First-principles data

Calculations on Ba₃TlBr₇ (space group Cmcm, #63) with r2SCAN+rVV10 yield an energy of formation of -2.2 eV/atom. With r2SCAN+rVV10, we obtain for Hg₂Zn₃BeS₅Se (space group Cm, #8) an energy of formation of -0.7 eV/atom. Calculations on akimotoite (MgSiO₃) (space group R-3, #148) with PBEsol yield an elastic constant C44 of 102.7 GPa, a highest zone-centre vibration of the computed cell of 776.0 cm⁻¹, a Poisson's ratio (Hill average) of 0.242, a longitudinal speed of sound in a polycrystal of 9.901 km/s, a transverse speed of sound in a polycrystal of 5.773 km/s and an elastic Debye temperature of 922.2 K. Experimentally, it has a C44 of 106 GPa (ilmenite structure, 298 K), a Poisson's ratio of 0.24 (akimotoite), a longitudinal speed of sound of 10.11 km/s (ilmenite, 298 K, VRH aggregate from single-crystal moduli), a transverse speed of sound of 5.9 km/s (ilmenite, 298 K, VRH aggregate from single-crystal moduli) and a Debye temperature of 943 K (from elastic constants, from the density and sound velocities measured by Weidner and Ito). Calculations on Cd₅S₂Se₂Te (space group R3m, #160) with PET-MAD-S 1.6 (machine-learned potential) yield a bulk modulus of 67 GPa. With r2SCAN, we obtain for NbNaO₃ (space group R3c, #161) a shear modulus of 52.7 GPa, a Young's modulus of 138 GPa, a Poisson ratio of 0.31, a density of 4.55 g/cm³, a hydrostatic bulk modulus of 118 GPa and a universal anisotropy index of 1.2. In the lab, NbNaO3 (Pbcm) shows a bulk modulus of 157.5 GPa (298 K). In the lab, NbNaO3 (orthorhombic, Pbcm) shows a density of 4.55 g/cm³. Calculations on Rh₄TaMg₃ (space group Pmmm, #47) with r2SCAN yield an energy of formation of -0.6 eV/atom. Calculations on Ga₂Ir (space group Cmcm, #63) with r2SCAN yield a bulk modulus of 180 GPa. With r2SCAN, we obtain for CuAg₃F₆ (space group P2₁/c, #14) a nearest neighbours (Cu–F) of 1.92 Å and a nearest neighbours (Ag–F) of 2.32 Å. Calculations on Nb₆Mg₃O₁₁ (space group P-3m1, #164) with r2SCAN yield a mean linear thermal expansion at 300 K of 5.3 ppm/K, a mean linear thermal expansion from 300 to 1000 K of 6.6 ppm/K, a fully quasi harmonic thermal expansion at 300 K of 5.4 ppm/K, a mean Gruneisen parameter at 300 K of 1.14, a thermal pressure at 300 K of 3.0 MPa/K and a zero point swelling of 0.66 % of volume. Calculations on Cu₅Co₂La₅ (space group C2/m, #12) with r2SCAN yield an electrons per atom (filled shells, Cu 3d) of 9.7 and a band centre from the Fermi level (filled shells, Cu 3d) of -3.15 eV. With r2SCAN shifted to the HSE06 gap, we obtain for K2La2Ti3O10 (space group I4/mmm) a refractive index at long wavelengths of 2.10, an electronic permittivity of 4.40, a refractive index at 589 nm of 2.16, a birefringence at long wavelengths of 0.051, a birefringence at 589 nm of 0.049 and a Abbe number of 27. Calculations on ZnCo₄V₃ (space group P4/mmm, #123) with r2SCAN yield a magnetisation of 0.61 T and a spin polarisation at Fermi level of 95 %. Calculations on the (001) surface of GaNi₃Mn (space group C2/c, #15) with r2SCAN yield a work function of 4.8 eV. With r2SCAN+rVV10, we obtain for C₉₅H₅ glass (at.%, ρ = 2.440 g/cm³) (remark: a learned potential made the glass) a Young's modulus of 322.052 GPa, a mean coordination of 3.161, a mean bond length of 1.439 Å, a formation energy of 0.560 eV/atom and a pressure of 5.314 GPa. With r2SCAN with HSE06 band edges, we obtain for a missing N atom in Mg₈B₅N₁₀I (space group Imma, #74) (16j site at (0.14, 0.04, 0.65), most favorable growth conditions for the defect) (remark: further charges may be stable) a formation energy with Fermi level at valence band top (charge +1) of -0.92 eV, a formation energy with Fermi level at valence band top (charge 0) of 2.05 eV and a formation energy with Fermi level at valence band top (charge -1) of 6.85 eV. With r2SCAN+U, we obtain for TlMnInF6 (space group P-31c) a sizes of spin moments (with spin-orbit coupling, Mn) of 4.28 μB and a net spin moment (with spin-orbit coupling) of 5.00 μB per formula unit. Calculations on interstitial N in amorphous Si3N4 (mean over sites) with HSE06 (remark: this method missed its lab check in oxides; a learned potential made the glass; only 3 of 6 sites gave a value) yield a vertical level above valence band (charge 0 to +1) of -0.06 eV and a vertical level below conduction band (charge 0 to +1) of 4.25 eV. With HSE06 + SOC, we obtain for electrons in Ca₂BO₃Cl (space group P2₁/c, #14) a Seebeck coefficient at 600 K (doping 1e+18 per cm³) of -490 μV/K, a Seebeck coefficient at 600 K (doping 1e+19 per cm³) of -295 μV/K and a Seebeck coefficient at 600 K (doping 1e+20 per cm³) of -127 μV/K. Calculations on PbRb₂F₆ (space group P-3m1, #164) with r2SCAN yield a field gradient Vzz (F) of 13.1 ×10²¹ V/m² and a field gradient's asymmetry (F) of 0.06. Calculations on a substitutional In impurity at the Cd site (site 2 of 3) in CdZnTe₂ (space group P3m1, #156) (16.7% In-doped) with WC (remark: doubtful) yield a net spin moment of the cell of 0.119 μB and a largest spin moment on one atom of 0.017 μB. With r2SCAN+U, we obtain for GaV3O8 (space group Cm) a magnetisation of 0.17 T. With r2SCAN, we obtain for Ir₂RuY₄ (space group R-3m, #166) a permittivity at 633 nm (ε1) of -3.3 and a permittivity at 633 nm (ε2) of 13. Calculations on Rh₂Ni₂Zr₃As₄ (space group Pm, #6) with r2SCAN yield an energy of formation of -0.9 eV/atom. With r2SCAN, we obtain for Al₂CS (space group I-42d, #122) (remark: without LO-TO splitting) a top optical phonon of 767 cm-1.